Simulation summary

compound; space group; case; functional; remark; workfunction [eV]; measured
Cu3Au-type Cu₃Pt(111); -; 4.3 Å film; DFT-PBEsol; -; 5.2; -
O3-TiNaO₂(0001); -; -; DFT-PBE; -; 3.0; -
ZnPtSc₂(110); Fm3̄m; 4.6 Å film; DFT-PBEsol; -; 3.6; -
TlCu₂S₂(101); I4/mmm; 3.6 Å film; WC; -; 5.1; -
BaPd2Ge2; I4/mmm; (103) surface; DFT-r2SCAN; -; 3.2; -
GaLiGe(101̄0); P6₃mc; -; DFT-PBE; -; 3.2; -
PdZr(010); Cmcm; -; DFT-r2SCAN; -; 3.8; -
BiSbTe₃; -; neutral Va_Bi in a sheet, 20-atom cell; PW91; doubtful; 5.1; -
NiAs-type titanium monoselenide(101̄2); -; -; DFT-PBE; -; 3.8; -
rock-salt TiN; Fm-3m; (001) surface, 10.5 Å film; DFT-PBE; -; 2.9; TiN (Fm-3m): work function = 3.75 eV
TaVC₂(110); P4/mmm; 8.7 Å film; DFT-PBE; -; 3.8; -
PtNiSi2; Pmn21; (100) surface, 7.0 Å film; r2SCAN+rVV10; -; 5.0; -
Zr₂Hf(111); C2/m; -; DFT-r2SCAN; -; 3.8; -
Zn₂SbI(0001); P3̄m1; -; r2SCAN+D4; -; 3.7; -
pyrite-type palladium diselenide(010); -; 12.7 Å film; DFT-r2SCAN; -; 5.0; PdSe2 (puckered pentagonal layered, Pbca): work function = 4.88 eV (film, 20 layers, Kelvin probe force microscopy)
PtIrSi₃(011̄2); P3̄m1; -; DFT-r2SCAN; -; 4.7; -